{"compound": "I6 K2 Li1 Sb1", "space_group": "R3, #146", "method": "r2SCAN+rVV10", "V/N [A^3/atom]": 39.6}
{"compound": "Al1 Ba1 Zn2", "space_group": "R-3m, #166", "method": "MS2", "V/N [A^3/atom]": 24.7}
{"compound": "Ag1 In1 Mg1 Rh1", "space_group": "F-43m, #216", "method": "r2SCAN", "V/N [A^3/atom]": 17.0}
{"compound": "Al3 Pt1 Y3", "space_group": "C2/m, #12", "method": "r2SCAN", "V/N [A^3/atom]": 23.1}
{"compound": "O7 Ru2 Y2", "space_group": "Fd-3m, #227", "system": "biaxial ε∥ = -1%, (001) plane", "method": "r2SCAN", "V/N [A^3/atom]": 11.8}
{"compound": "Al1 C2 Nb4 Sn1", "space_group": "P-6m2, #187", "method": "r2SCAN", "V/N [A^3/atom]": 15.2}
{"compound": "Au2 Ce1 Cs2 Se4", "space_group": "C2/m, #12", "method": "r2SCAN+rVV10", "V/N [A^3/atom]": 29.7}
{"compound": "Sm1 Zn5", "space_group": "P6/mmm, #191", "method": "r2SCAN", "V/N [A^3/atom]": 16.9, "measured": "volume 17.68 Å³/atom (diffraction)"}
{"compound": "Rh1 Sr1 Zn1", "space_group": "Imma, #74", "method": "r2SCAN", "V/N [A^3/atom]": 19.6}
{"compound": "K1 Li6 O6 U1", "space_group": "R-3m, #166", "method": "r2SCAN+U", "V/N [A^3/atom]": 10.9}
{"compound": "ordered Sc3Cu2Al0.5In0.5", "space_group": "I4/mmm, #139", "method": "vdW-DF3-opt2", "V/N [A^3/atom]": 18.0}
{"compound": "HgWO4", "space_group": "C2/c", "method": "r2SCAN", "V/N [A^3/atom]": 13.7, "measured": "volume 13.47 Å³/atom (295 K, diffraction)"}
{"compound": "Nb1 S1 Se1", "space_group": "R3m, #160", "system": "superlattice, 1/1 stacking", "method": "GFN1-xTB (tight binding)", "remark": "doubtful: it relaxed to a cell whose proportions differ from the given one's by over 8%", "V/N [A^3/atom]": 16.4}
{"compound": "Cd1 Cl6 Cs2 Sr1", "space_group": "Fm-3m, #225", "method": "r2SCAN", "V/N [A^3/atom]": 32.5}
{"compound": "ordered ZnS0.5Te0.5", "space_group": "R3m, #160", "system": "biaxial ε∥ = +2%, (10-10) plane", "method": "PBEsol", "V/N [A^3/atom]": 24.0}
{"compound": "B1 Li1 Se2", "space_group": "I-42d, #122", "system": "-1.5% [001] uniaxial strain", "method": "r2SCAN", "V/N [A^3/atom]": 17.7}
{"compound": "Cs3 Sm1 Tb2 Te6", "space_group": "C2/m, #12", "method": "r2SCAN+rVV10", "V/N [A^3/atom]": 39.4}
{"compound": "Sc3ZrIn", "space_group": "C2/m", "method": "r2SCAN", "V/N [A^3/atom]": 23.6}
{"compound": "VTaGe4", "space_group": "C2/m", "method": "optB88-vdW", "V/N [A^3/atom]": 16.3}
{"compound": "H1 Na1 Se1", "space_group": "P4/nmm, #129", "method": "rev-vdW-DF2", "V/N [A^3/atom]": 21.5}
{"compound": "Ti2W5", "space_group": "Fmmm", "system": "-2.25% biaxial strain in the (001) plane", "method": "PET-OMat-S (machine-learned potential)", "V/N [A^3/atom]": 15.8}
{"compound": "Ag3 Hg2 In1", "space_group": "P-3m1, #164", "method": "r2SCAN", "V/N [A^3/atom]": 20.1}
{"compound": "Mo3 Ti4", "space_group": "Cm, #8", "system": "biaxial ε∥ = -2%, (010) plane", "method": "HSE06", "V/N [A^3/atom]": 15.6}
{"compound": "Ag1 Mn1 S2", "space_group": "P63/mmc, #194", "method": "r2SCAN", "V/N [A^3/atom]": 20.1}
{"compound": "Al2 B24 C1", "space_group": "Pnn2, #34", "method": "r2SCAN", "V/N [A^3/atom]": 7.5}
{"compound": "Al1 Hf2 Zr1", "space_group": "P4/mmm, #123", "method": "r2SCAN", "V/N [A^3/atom]": 20.4}
{"compound": "As1 Nb1 O4", "space_group": "I41/a, #88", "method": "SevenNet-0 (machine-learned potential)", "V/N [A^3/atom]": 12.2}
{"compound": "Ta5 Zr1", "space_group": "Cmmm, #65", "method": "SevenNet-0 (machine-learned potential)", "V/N [A^3/atom]": 19.0}
{"compound": "Cu1 Sc1 Zn1", "space_group": "P-6m2, #187", "method": "r2SCAN", "V/N [A^3/atom]": 16.2}
{"compound": "Cd(SO2)2(AsF6)2", "space_group": "Fdd2", "method": "r2SCAN", "V/N [A^3/atom]": 13.7}
{"compound": "Cu2VS4", "space_group": "P-42m", "system": "+1.6% biaxial strain in the (001) plane", "method": "HSE06+D3(BJ)", "V/N [A^3/atom]": 19.7}
{"compound": "Ca3 Mg1 O4", "space_group": "Cmmm, #65", "system": "-1.6% [001] uniaxial strain", "method": "r2SCAN", "V/N [A^3/atom]": 12.6}